PBEsol+DMFT predicts that LaNi (space group P21/m) has a γ of 4.180 mJ/(mol K²). Measurements on LaNi (Cmcm) find a Sommerfeld coefficient of 5 mJ/(mol K²).
PBEsol+DMFT predicts that TiNiGe (space group Pnma, #62) has a γ of 0.942 mJ/(mol K²).
PBEsol+DMFT gives CuNiCo4 (space group F-43m, #216) (lattice fixed to that of TiNiCo4) a γ of 194.58 mJ/(mol K²).
PBEsol+DMFT gives h-ScRuSi a γ of 2.070 mJ/(mol K²). In experiments on ScRuSi (Pnma), the Sommerfeld coefficient is 12.09 mJ/(mol K²) (from 1.8 to 6 K, from the heat capacity, on a polycrystal).
PBEsol+DMFT gives Y2Fe3RuAs2P2 (space group C2, #5) a γ of 16.04 mJ/(mol K²).
PBEsol+DMFT gives LaFe2Ge2 (space group I4/mmm, #139) a γ of 11.725 mJ/(mol K²). Experimentally, it has a Sommerfeld coefficient of 36 mJ/(mol K²) (from the heat capacity).
PBEsol+DMFT predicts that Cr7Ir (space group P4/mmm, #123) (lattice fixed to that of Co7Ir) has a γ of 29.136 mJ/(mol K²).
PBEsol+DMFT gives V3PtB4 (space group Pmmm) a γ of 20.728 mJ/(mol K²).
PBEsol+DMFT gives the (100) surface of LaNiSiN (space group P4/nmm) (7.6 Å film) a γ of 6.084 mJ/(mol K²).
PBEsol+DMFT predicts that CoPtSi(110) (space group F-43m, #216) (5.8-Å-thick slab) has a γ of 54.03 mJ/(mol K²).
PBEsol+DMFT gives LiTiTe2 (space group P-3m1, #164) a γ of 17.628 mJ/(mol K²).
PBEsol+DMFT gives ScNbGe(001) (space group I4/mmm, #139) (7.4-Å-thick slab) a γ of 3.753 mJ/(mol K²).
PBEsol+DMFT predicts that NbAl2W12 (space group I4/m, #87) has a γ of 17.87 mJ/(mol K²).
PBEsol+DMFT gives a (0001)-oriented film of CrCo3 (roughly 8 Å in thickness, outermost Co sites occupied by Ir) a γ of 18.340 mJ/(mol K²).
PBEsol+DMFT gives MoP2 (molybdenum diphosphide) (space group Cmc21, #36) a γ of 1.422 mJ/(mol K²).
PBEsol+DMFT gives WNbAs2P2 (space group Cm, #8) a γ of 6.270 mJ/(mol K²).
PBEsol+DMFT predicts that Hf2Ta2NbC5(001) (space group I4/mmm, #139) (11.2-Å-thick slab) has a γ of 7.17 mJ/(mol K²).
PBEsol+DMFT predicts that Nb2CrRu (space group P4/mmm, #123) has a γ of 4.756 mJ/(mol K²).
PBEsol+DMFT predicts that A15 iron (Fe) (space group Pm-3n, #223) has a γ of 37.55 mJ/(mol K²). Measurements on Fe (α, Im-3m) find a Sommerfeld coefficient of 5.02 mJ/(mol K²) (low temperature).
PBEsol+DMFT predicts that FeCo2AlC (space group P4/mmm, #123) ((100) plane strained biaxially by +1%) has a γ of 22.310 mJ/(mol K²).
PBEsol+DMFT gives TiSn2NbSe8 (space group P3m1, #156) a γ of 9.80 mJ/(mol K²).
PBEsol+DMFT predicts that LaNiSnN (space group P4/nmm, #129) has a γ of 5.284 mJ/(mol K²).
PBEsol+DMFT gives Rh2Ni12CuAg (space group Cmmm) a γ of 201.4 mJ/(mol K²).
PBEsol+DMFT predicts that HfTiSn2 (space group P4/mmm, #123) has a γ of 5.620 mJ/(mol K²).
PBEsol+DMFT gives Mn2Al (space group Fmmm, #69) a γ of 7.860 mJ/(mol K²).
PBEsol+DMFT predicts that FeB (space group Cmcm) (+1% uniaxial strain along [010]) has a γ of 23.06 mJ/(mol K²). In the lab, unstrained FeB (Pnma) shows a Sommerfeld coefficient of 10.33 mJ/(mol K²).
PBEsol+DMFT predicts that PdAu4Sn (space group C2/m, #12) has a γ of 4.248 mJ/(mol K²).
PBEsol+DMFT gives the (100) surface of ZrNi2Al5 (space group I4/mmm) (4.0 Å film) a γ of 20.000 mJ/(mol K²).
PBEsol+DMFT gives TaTi3Mn8Al4 (space group Pm-3m, #221) a γ of 176.5 mJ/(mol K²).
PBEsol+DMFT gives Mn4Al3Ga9 (space group P2/m, #10) a γ of 64.03 mJ/(mol K²).
PBEsol+DMFT gives MoO2 (molybdenum dioxide) (space group Pa-3, #205) a γ of 47.88 mJ/(mol K²).
PBEsol+DMFT predicts that CoPt2Pd2 (space group I4/mmm) has a γ of 57.95 mJ/(mol K²).